Measured properties

[experimental] Ho2Ti2O7 (cubic pyrochlore, Fd-3m, 88 atoms per cell, single crystal, 142 K, neutron Larmor diffraction): volume of the unit cell = 1027 Å³, or 11.67 Å³ per atom
[experimental] NaCr2O4 (Pnma, 28 atoms per cell, 300 K, time-of-flight neutron powder diffraction): volume of the unit cell = 273.5 Å³, or 9.77 Å³ per atom